PbYSbI2 (P3m1, no. 156) by HSE06 hybrid DFT → calculated smallest valence-to-conduction band separation at the same k-point 2.38 eV, calculated SOC-corrected band gap 1.38 eV, calculated Eg^dir (with SOC) 1.66 eV
ordered Hf0.75Ti0.25C (Pm-3m, no. 221) by r2SCAN meta-GGA → volume-specific absorption cross-section σ_abs/V of a small sphere in H₂O (400–700 nm) 15 μm²/μm³, volume-specific absorption cross-section σ_abs/V of a small sphere in H₂O (700–1350 nm) 6.5 μm²/μm³
Ti3Pd2PtGe2Si (Amm2, no. 38), ε_[001] = +2%, uniaxial by OFR2 → mean density of states in a window of roughly ±0.2 eV centred on EF 0.499 states/eV per atom
KBaPSe4 (Pnma) by r²SCAN+rVV10 → mh* along b 0.38 m_e, hole mass along the a-axis 2.6 m_e, effective mass of holes in the c direction 5.0 m_e
β-ZrSi (Cmcm) by rev-vdW-DF2 (remark: doubtful) → mean Fermi velocity ⟨vF⟩ 4.824 10⁵ m/s
Rb2PdBrCl3 (Amm2, no. 38) by r²SCAN+rVV10 shifted to the HSE06 gap → long-wavelength refractive index 1.73, clamped-ion dielectric permittivity ε(∞) 3.00, refractive index n (λ = 589 nm) 1.78, long-wavelength birefringence 0.216, birefringence Δn at 589 nm 0.258, constringence 22
SrAu2SiS4 (I222) by r²SCAN+rVV10 → G-modulus 11.8 GPa, modulus of elasticity 32.0 GPa, transverse contraction ratio 0.36, crystallographic density Dx 5.75 g/cm³, bulk modulus 34.1 GPa, universal anisotropy factor AU 2.1
Ba2In (I4/mmm, no. 139) by r2SCAN meta-GGA → G-modulus 8.9 GPa, modulus of elasticity 22.0 GPa, transverse contraction ratio 0.24, crystallographic density Dx 4.42 g/cm³, bulk modulus 13.6 GPa, universal anisotropy factor AU 0.88
amorphous Ge36Te32Se32 by r²SCAN+rVV10 (remark: a learned potential made the glass) → mean Born charge of Ge 2.24 e, mean Born charge of Se -1.65 e, mean Born charge of Te -0.92 e
film of orthorhombic Sr2Si (100) on hexagonal CaIn2P2 (0001) by r²SCAN+rVV10 → ideal work of separation (W_sep) 1.59 J/m², minimum distance across the interface d_min 2.49 angstrom, interfacial dipole shift -2.50 eV
Nd2Cu(SO4)2(TeO3)2 (P-1, no. 2) by r2SCAN meta-GGA → square root of the a-axis mean-square displacement of Nd at 298 K 0.085 angstrom, u_rms(Nd) along b at 298 K 0.078 angstrom, rms vibrational amplitude of neodymium in the c direction at 298 K 0.084 angstrom, square root of the a-axis mean-square displacement of Cu at 298 K 0.075 angstrom, u_rms(Cu) along b at 298 K 0.105 angstrom, rms vibrational amplitude of copper in the c direction at 298 K 0.096 angstrom
Ca4MgSe5 (R-3m, no. 166) by HSE06 hybrid DFT → calculated lowest direct bandgap 3.776 eV, hole conductivity effective mass (directional harmonic mean) 0.450 m_e
RbBSe3 (P21/c, no. 14) by r2SCAN meta-GGA → volume per atom 27.7 Å³ per atom [lab value: volume 26.77 Å³/atom (diffraction)]
SrInN (P4/nmm) by HSE06 hybrid DFT → compression modulus 64 GPa
Ag2SbAlSe4 (Ama2, no. 40) by DFT (PBEsol) → crystallographic density Dx 5.273 g/cm³, avg. NN distance rNN 2.477 angstrom, lattice parameter a 8.702 angstrom, lattice constant b 8.289 angstrom, unit-cell edge length c 11.88 angstrom, mean distance between the aluminum site and the 4 closest atoms 2.415 angstrom
Hf2Nb2Pd (I4/mmm, no. 139) by r2SCAN meta-GGA → unscreened intraband plasma energy 4.80 eV, minimum Drude plasma frequency over polarization directions 3.65 eV, lowest plasmon frequency 12.36 eV, Q_LSP (−ε′/ε″) at 633 nm 0.14, total solar absorptance of an opaque surface 36 %, daylight transmittance of a 10 nm film 19 %